{"compound": "NaCl-type SrO", "system": "oxygen-site sulfur, in the growth environment that most promotes this defect", "method": "r²SCAN with HSE06 band edges", "remark": "further charges may be stable", "formation energy at the VBM for charge state 0 [eV]": 1.64}
{"compound": "HfI4", "space_group": "C2/c, no. 15", "system": "iodine self-interstitial, in the growth environment that most promotes this defect", "method": "r²SCAN+rVV10 with HSE06 band edges", "defect formation energy at mid-gap [eV]": 2.76}
{"compound": "Cs3Rb2US6", "space_group": "C2/m, no. 12", "method": "r²SCAN+rVV10", "plasma energy [eV]": 0.63, "rms band velocity at the Fermi level [×10⁵ m/s]": 0.77, "ρλ [×10⁻¹⁶ Ω m²]": 108, "minimum plasma frequency [eV]": 0.31, "largest principal plasma frequency [eV]": 0.85, "resistivity × MFP along the best axis [×10⁻¹⁶ Ω m²]": 62.7}
{"compound": "BaSr4Pt", "space_group": "C2/c, no. 15", "method": "DFT (r2SCAN)", "bulk modulus −V(∂P/∂V) [GPa]": 12.4}
{"compound": "NiRhPt2", "space_group": "I4/mmm, no. 139", "method": "DFT (r2SCAN)", "net magnetization [T]": 0.52, "DOS spin polarization at EF [%]": -15}
{"compound": "Sr3Rh7B2", "space_group": "R-3m, no. 166", "method": "DFT (r2SCAN)", "absorption cross section per particle volume (C_abs/V) for a small sphere immersed in water, 400 to 700 nm [μm²/μm³]": 24, "absorption cross section per particle volume (C_abs/V) for a small sphere immersed in water, 700 to 1350 nm [μm²/μm³]": 4.3}
{"compound": "ordered Hf2TiSi0.5Ge1.5", "space_group": "Amm2, no. 38", "method": "PBEsol+DMFT", "largest local d moment surviving at long times in the paramagnet [Bohr magnetons]": 0.347, "instantaneous d-shell moment (maximum over sites) [Bohr magnetons]": 1.649, "mass enhancement m*/m": 1.180}
{"compound": "ScVCo2Sb2", "space_group": "Pmn2_1, no. 31", "system": "at T = 300 K", "method": "DFT (r2SCAN)", "frequency at which the normalised accumulated lattice thermal conductivity for 100 nm crystallites reaches 50% [cm^-1]": 86, "frequency at which the normalised accumulated lattice thermal conductivity for 100 nm crystallites reaches 90% [cm^-1]": 176}
{"compound": "CeGa2", "space_group": "P6/mmm, no. 191", "method": "DFT (r2SCAN)", "logarithmic volume derivative of the magnetic moment": 1.17, "bulk modulus −V(∂P/∂V) [GPa]": 64.7, "experiment": "bulk modulus = 72 GPa (powder, high-pressure X-ray diffraction)"}
{"compound": "Ni2MnCu", "space_group": "C2/c, no. 15", "method": "PBEsol+SOC", "remark": "not the ground state", "total magnetic moment per atom [Bohr magnetons per atom]": 1.11}
{"compound": "SrW0.1Mo0.9O4", "space_group": "I4_1/a, no. 88", "system": "chemically disordered alloy", "method": "DFT (r2SCAN)", "mean W–O NN distance [Å]": 1.79, "mean Mo–O NN distance [Å]": 1.77}
{"compound": "HoIrSi3", "space_group": "I4mm, no. 107", "system": "(112) surface plane", "method": "DFT (r2SCAN)", "surface energy σ [J m⁻²]": 1.40}